Ba3MgSb2O9 (space group P63/mmc), Sb vacancy / DD-RSH-CAM / charge-state transition level (-/2+) referenced to the VBM 2.73 eV / charge-state transition level (-/2+) under the CBM 3.72 eV / charge-state transition level (2-/-) referenced to the VBM 3.75 eV / charge-state transition level (2-/-) under the CBM 2.70 eV
Sr2ZrO4 (space group Pbam) / r²SCAN / magnetization M 0.00 μB per atom
ordered Rb0.5K0.5TlTe (space group P-3m1) / r²SCAN+rVV10 shifted to the HSE06 gap / computed excess of the optical onset over the energy gap 0.40 eV / direct absorption onset at α = 10 μm⁻¹ 2.47 eV / 589 nm absorption coefficient due to k-conserving transitions 1.8 per μm / ideal solar cell efficiency for a 0.5 μm thick absorber with direct absorption only 15.9 %
FeIn2PuO8 (space group Cmmm), at 300 K / r²SCAN+U / upper cut-off frequency enclosing 50% of the integrated spectral thermal conductivity κ(ω) 63 cm^-1 / upper cut-off frequency enclosing 90% of the integrated spectral thermal conductivity κ(ω) 206 cm^-1
TiNbCu (space group P4/nmm) / PET-OMat-S (machine-learned potential) / lowest Γ-point phonon frequency excluding acoustic modes (imaginary reported as negative) 89.21 cm^-1
Na8HfSb4 (space group Fd-3m) / r²SCAN+rVV10 / effective mass of electrons 0.92 m₀
NaS2 (space group I-42d), at 300 K / r²SCAN / intragrain lattice thermal conductivity along a for a grain size of 100 nm 0.63 W/m-K / lattice contribution to the thermal conductivity along b within one grain of size 100 nm 0.63 W/m-K / κL along c in a single 100 nm grain 0.49 W/m-K
Ti2MnPt9 (space group P4/mmm) / r²SCAN / Ti-3d N(EF) per eV per Ti atom 0.26 / Mn-3d N(EF) per eV per Mn atom 0.16 / Pt-5d N(EF) per eV per Pt atom 0.64
FeNbO3F (space group P21/m) / r²SCAN+U / elastic shear modulus 48.0 GPa / Young modulus 128 GPa / Poisson's ratio (μ) 0.33 / crystallographic density Dx 4.78 g/cm3 / bulk modulus −V(∂P/∂V) 115 GPa / universal anisotropy index A^U 1.4
PuVF6 (space group P-1) / r²SCAN+U shifted to the HSE06 gap / index of refraction at 589 nm along a principal axis tilted 34° from a 1.57 / refractive index at 589 nm in a direction 43° from the b axis 1.67 / refractive index at 589 nm in a direction 47° from the b axis 1.74
Ag3SbSe2S2 (space group C2), F on S's site, in the growth that favours it most / r²SCAN+rVV10 with HSE06 band edges (remark: further charges may be stable) / defect formation energy ΔHD,q (q = +1, EF = EV) 0.57 eV / defect formation energy ΔHD,q (q = -1, EF = EV) 1.72 eV
LiPaPt2P2 (space group P-3m1) / HSE / computed energy band gap 0.00 eV
ScRu6P4 (space group P-6m2) / HSE (remark: doubtful: it includes the strain energy of another functional's geometry) / formation energy -0.94 eV per atom
NiPd (space group Pmma) / r²SCAN / bulk resistivity times mean free path along the axis where the product is largest 11.4 ×10⁻¹⁶ Ω m² / current spin polarization 48 %
Cr2Se3 (space group R-3c) / HSE / largest local spin magnetic moment μ_spin 3.153 Bohr magnetons; vs measured: Cr2Se3 (R-3): ordered moment = 2.6 μB (for Cr, 6.5 K, quoted from the magnetic structure study of Adachi et al.)
V4BeC4 (space group I4/m) / GGA-PBEsol / crystallographic density Dx 5.12 g/cm3 / formation energy ΔEcp relative to the most competing phases 192 meV per atom / DOS at the Fermi level 0.44 per eV per atom
Fd-3m Bi2Sn2O7(110) on P-4m2 InGaAs2(100) [zincblende (110)] / r²SCAN+rVV10 with HSE06 band edges / valence-band offset (film minus the substrate) -1.45 eV / conduction-band offset (film minus the substrate) 1.50 eV
EuGa2Sb2O7 (space group R32) / r²SCAN / magnetization M 0.58 μB per atom
amorphous ZrO2, interstitial Ag, mean over sites / HSE (remark: this method missed its lab check; a learned potential made the glass) / vertical charge transition level above the VBM, charge +2 to +1 2.26 eV / Ec − E_vert(+2→+1) 2.95 eV / vertical charge transition level above the VBM, charge 0 to +1 2.93 eV / Ec − E_vert(0→+1) 2.25 eV
Rb2NpI6 (space group R-3) / r²SCAN+rVV10 / mean atoms-in-molecules (AIM) basin volume for Rb 32.0 Å3 / mean atoms-in-molecules (AIM) basin volume for Np 20.9 Å3 / mean atoms-in-molecules (AIM) basin volume for I 52.4 Å3
SrCuInTe3 (space group P21/m) / r²SCAN+rVV10 / bulk/shear modulus ratio 1.87 / longitudinal elastic wave velocity (vl) 3.36 km/s / S-wave velocity VS 1.88 km/s / Debye-averaged speed of sound 2.09 km/s / Debye temperature TD 201 K / lower limit of lattice thermal conductivity 0.41 W/m-K
PdPt2Bi2 (space group R-3m), +2% biaxial strain in the (0001) plane, other dimensions held / GGA-PBEsol / lowest Γ-point phonon frequency excluding acoustic modes (imaginary reported as negative) 70.99 cm^-1
Ca2Au6Al3 (space group R-3c) / r²SCAN / Ca-3d N(EF) per eV per Ca atom 0.33 / Au-5d N(EF) per eV per Au atom 0.079 / Al-3p N(EF) per eV per Al atom 0.55
ordered Ba0.5Sr0.5TiO3 (space group I4mm), Ba 3d5/2 core level / HSE / core-electron binding energy (CEBE) measured from the VB top 772.25 eV
LiCuO2 (space group C2/m) / r²SCAN+U / magnetization M 0.00 μB per atom
YMnAlO5 (space group Pbam) / HSE / computed minimum direct band gap 3.82 eV
Ba2BiTaO6 (space group C2/m), palladium incorporated on the bismuth sublattice (Pd_Bi), 1 in 4 / PBEsol+DMFT / maximum long-time d-shell magnetic moment in the paramagnetic phase 0.785 Bohr magnetons / largest instantaneous d-shell magnetic moment 1.213 Bohr magnetons
DyCo3B2 (space group P6/mmm) / r²SCAN / root-mean-square displacement of Dy along one axis at 0 K 0.031 Å / root-mean-square displacement of Co along one axis at 0 K 0.037 Å / root-mean-square displacement of B along one axis at 0 K 0.058 Å
SrRh2Si2 (space group I4/mmm) / r²SCAN / free-carrier plasma energy without interband screening 4.26 eV / lowest principal unscreened plasma frequency 3.79 eV / lowest plasmon energy 14.90 eV / αs (opaque sample) 48 % / light transmittance τv of a 10 nm layer 35 % / hyperbolic window width 0.00 eV
GdFeC2 (space group Amm2) / HISS / DOS within ~0.2 eV of EF 0.187 states/eV per atom / spin polarization P close to the Fermi level 2.47 % / largest local spin magnetic moment μ_spin 6.997 Bohr magnetons
IF5 (space group Cmc21), at 1 GPa / r²SCAN+D3(BJ) / computed energy band gap 5.16 eV
ScCuSeTe (space group R-3m) / MACE-MPA-0 (machine-learned potential) / polycrystalline shear modulus in the Voigt-Reuss-Hill approximation 14.88 GPa / VRH-averaged elastic modulus E 38.07 GPa / stiffness matrix element C11 76.41 GPa / stiffness matrix element C12 27.64 GPa / stiffness matrix element C13 12.36 GPa / stiffness matrix element C33 31.91 GPa